| compound | space group | case | method | remark | result | experiment |
|---|---|---|---|---|---|---|
| Ba₃In₂As₄ | C2/c | - | r2SCAN+rVV10 | - | averaged effective mass of the heavier carrier type (electron or hole) 0.46 m₀ | - |
| URe3B2 | P6/mmm | - | r2SCAN | - | density 16.63 g/cm3; E_compound − E_competing phases 105 meV per atom; E_coh per atom 6.97 eV/atom; N(EF) 0.76 per eV per atom | - |
| rock-salt MgS | Fm-3m | - | PBEsol | - | thermal pressure coefficient at 300 K (PBEsol) 3.63 MPa/K | - |
| Sc2RhAl3 | R-3m | - | r2SCAN, harmonic | - | r2SCAN-calculated lowest optical vibrational frequency at Γ (minus sign for imaginary modes) 124 1/cm; r2SCAN wavenumber of the highest optical mode at Γ excluding the non-analytical term 452 1/cm; lowest r2SCAN phonon frequency at zone-boundary points q = G/2 (negative if imaginary) 82 1/cm; wavenumber of the largest imaginary mode at the r²SCAN level (written as negative, 0 if absent) 0 1/cm; phonon cutoff frequency from r2SCAN 469 1/cm; first moment of the normalized r2SCAN phonon density of states 221 1/cm | - |
| GdTiN₂ | R-3m | - | r2SCAN | - | computed VBM–CBM gap 0.00 eV | - |
| SrPdGa₃ | Cmcm | uniaxially strained by +1% along [100] | WC | - | average DOS within approximately ±0.2 eV of the Fermi level 0.307 states/eV per atom | - |
| wurtzite aluminum nitride | - | (0001)-plane biaxial strain: +1% | PBEsol | - | electron effective mass 0.29 m₀ | - |
| HgAl₂S₄ | I-4 | - | PBE | - | average volume per atom 23.4 A^3/atom | volume = 22.07 Å³/atom (diffraction) |
| La₂GaI₂ | R-3m | - | r2SCAN+D3 | - | magnetization M 0.00 μ_B/atom | - |
| AuCuGe₂ | P-3m1 | - | PBEsol | without LO-TO splitting | maximum zone-center phonon frequency (no LO-TO splitting) 234 1/cm | - |
| LiZnAsO₄ | R3 | - | a hybrid's calculation of manganese's light (HSE06 ΔSCF on r2SCAN+U's structure, scaled to measurement) | - | photon energy of Mn(II) emission 2.34 eV | - |
| Si2CGe | P-4m2 | +2% biaxial strain in the (001) plane, other dimensions held | PBE | - | average DOS within approximately ±0.2 eV of the Fermi level 0.165 states/eV per atom; total energy per atom referenced to zero strain 7.896 meV per atom; mean biaxial stress (tension positive) 4.191 GPa | - |
| dicopper tin trisulfide | P1 | - | HSE06 | - | computed minimum direct band gap 0.40 eV | - |
| 3R-NbS2 | R3m | sheet, 2 layers | optB88-vdW | - | energy of cleavage 0.55 J/m^2 | - |
| RbSb4O6I | P6/mmm | - | HSE06 | - | computed VBM–CBM gap 3.26 eV | - |
| Ca₇Mg₅Te₄O₂₄ | R3 | - | r2SCAN | - | computed VBM–CBM gap 3.60 eV | - |
| PtPdSi₂ | Pmn2₁ | neutral Si_{Pd} center, 32-atom cell, μi = μi(pure element) | LDA | - | formation energy 2.90 eV | - |
| Li2PbSiO4 | I-42m | - | r2SCAN | - | density 5.67 g/cm3; E_compound − E_competing phases 40 meV per atom; E_coh per atom 5.07 eV/atom | - |
| Fe₂OBr₄ | C2/m | - | r2SCAN+rVV10 | - | formation energy -0.84 eV/atom | - |
| zinc-blende boron nitride | - | -4.5% biaxial strain parallel to (001), zero out-of-plane strain | SevenNet-0+D3(BJ) (machine-learned potential) | - | total energy per atom referenced to zero strain 71.58 meV per atom; mean biaxial stress (tension positive) -48.37 GPa | - |
| AlTi3N2 | P63/mmc | - | r2SCAN | - | energy width of the hyperbolic regime 0.00 eV; C* value in CIELAB colour space 1; CIE L* 80; redness (a*) 1; color coordinate b* 0.00; minimum plasma energy over polarizations 2.45 eV | - |
| Mg₂ZnWN₄ | Pmn2₁ | - | PBEsol | - | density 5.84 g/cm3 | - |
| RbTaWO₆ | Ima2 | - | r2SCAN | - | formation energy -2.71 eV/atom | - |
| zinc-blende aluminum phosphide | - | - | PBEsol | - | bulk modulus K 87 GPa | bulk modulus = 95 GPa |